Y4Zr3O12 in P-1; DFT (PBE); formation energy -3.5 eV/atom
As₃Na in R3̄m, #166; DFT-LDA; formation energy 0.4 eV/atom
Suzuki-type Li6MgCl8 in Fm-3m; DFT (PBEsol); formation energy -1.9 eV/atom
HfGeO4 in I41/amd; HSE06 hybrid DFT; formation energy -2.7 eV/atom
Sn (elemental tin) in C222₁, #20; r2SCAN meta-GGA; formation energy 0.0 eV/atom; vs experimental value: Sn (gray, Fd-3m): formation enthalpy = -0.5 kcal/mol (298 K)
BaCd₂S₄Sr in Pmc2₁, #26; r2SCAN meta-GGA; formation energy -1.6 eV/atom
CuS₂Y in P2₁2₁2₁, #19; r2SCAN meta-GGA; formation energy -1.6 eV/atom
NiAgRh2 in I4/mmm; DFT (PBE) (remark: doubtful: it includes the strain energy of another functional's geometry); formation energy 0.3 eV/atom
Ag₂Ga₃ in P3̄m1, #164; DFT (PBE); formation energy 0.1 eV/atom
TlSnSbO6 in P-421m; r²SCAN+rVV10; formation energy -1.5 eV/atom
NbRu3Al2 in P-3m1; r2SCAN meta-GGA; formation energy -0.7 eV/atom
BaCu₂Te₄Th in C2/m, #12; DFT (PBEsol); formation energy -0.9 eV/atom
Br₆CdCs₂Sr in P2₁/c, #14; r²SCAN+rVV10; formation energy -1.9 eV/atom
Cu₉Ga₁₃S₂₄ in P4̄, #81; HSE06+D3; formation energy -0.7 eV/atom
HfPtSi in Pnma, #62; DFT-LDA; formation energy -1.2 eV/atom
CoCsFeO₄ in P6₃, #173; r2SCAN meta-GGA; formation energy -1.5 eV/atom
BaFSb in Pnma, #62; r²SCAN+rVV10; formation energy -2.5 eV/atom
WRuGe2 in Fm-3m; DFT (PBEsol); formation energy 0.1 eV/atom
GaInS₃ in R3c, #161; PET-OMat-S+D3(BJ) (machine-learned potential); formation energy -0.6 eV/atom
Ag₂Cl₆Tc in Fm3̄m, #225; r²SCAN+rVV10; formation energy -0.7 eV/atom
CrRh in P4/mmm, #123; r2SCAN meta-GGA; formation energy -0.1 eV/atom
beta-boric oxide; r2SCAN meta-GGA; formation energy -2.5 eV/atom; vs experimental value: B2O3 (phase not stated): formation enthalpy = -1273.5 kJ/mol, or -2.6398 eV/atom (298.15 K)
MoTaW₂ in P4mm, #99; DFT (PBE); formation energy -0.1 eV/atom
Au₄Sc in I4/m, #87; DFT-LDA; formation energy -0.6 eV/atom; vs experimental value: formation enthalpy = -286.5 kJ/mol (high-temperature direct synthesis calorimetry)
AlTiCN in P3m1; optB86b-vdW; formation energy -0.9 eV/atom
ilmenite-type magnesium metasilicate; HSE06 hybrid DFT; formation energy -2.8 eV/atom; vs experimental value: formation enthalpy = -1490 kJ/mol, or -3.0875 eV/atom (ilmenite, 298 K)
Hg₂Se₃Te₃Zn₄ in P3m1, #156; DFT (PBE); formation energy -0.4 eV/atom
HgHo₃N in Cmcm, #63; r2SCAN meta-GGA; formation energy -1.1 eV/atom
Nb2CP in P63/mmc; r2SCAN meta-GGA; formation energy -0.9 eV/atom
BaH₂Pd in P4/mmm, #123; r2SCAN meta-GGA; formation energy -0.6 eV/atom
KAl2F7 in P4/mbm; r2SCAN meta-GGA; formation energy -3.7 eV/atom
BiIPt in P4/nmm, #129; r²SCAN+D4; formation energy -0.3 eV/atom